Reported measurements

KNa2 (P63/mmc, 12 atoms per cell, diffraction) | lab-measured | unit cell volume 597.1 Å³, or 49.76 Å³ per atom
Sm (Sm type, rhombohedral (hexagonal axes), R-3m, hexagonal axes, 9 atoms per cell, single crystal, Weissenberg and precession X-ray) | lab-measured | unit cell volume 298.1 Å³, or 33.12 Å³ per atom
MoC (γ, WC type, P-6m2, Z = 1, phase in sintered diamond-Mo composite, X-ray diffraction) | lab-measured | unit cell volume 20.54 Å³, or 10.27 Å³ per atom
V3Ge (Cr3Si type, Pm-3n, Z = 2) | lab-measured | unit cell volume 109.4 Å³, or 13.68 Å³ per atom
CaSiNi2 (P63/mmc, 8 atoms per cell, diffraction) | lab-measured | unit cell volume 137.3 Å³, or 17.16 Å³ per atom
Ca3Al2(SiO4)3 (garnet, Ia-3d, Z = 8, synthetic, anhydrous) | lab-measured | unit cell volume 1664 Å³, or 10.40 Å³ per atom
CePdSi3 (BaNiSn3 type, I4mm, 10 atoms per cell) | lab-measured | unit cell volume 180.6 Å³, or 18.06 Å³ per atom
NbB2 (C32, P6/mmm, Z = 1) | lab-measured | unit cell volume 27.44 Å³, or 9.15 Å³ per atom
TbRhO3 (Pnma, Z = 4, 294 K, diffraction) | lab-measured | unit cell volume 230.2 Å³, or 11.51 Å³ per atom
CaV3O7 (Pnma, Z = 4, 275 K, diffraction) | lab-measured | unit cell volume 572.9 Å³, or 13.02 Å³ per atom
Rb2AgSbS4 (P21/c, Z = 4, diffraction) | lab-measured | unit cell volume 924 Å³, or 28.87 Å³ per atom
Tb2Pd2Pb (P4/mbm, 10 atoms per cell, diffraction) | lab-measured | unit cell volume 221.5 Å³, or 22.15 Å³ per atom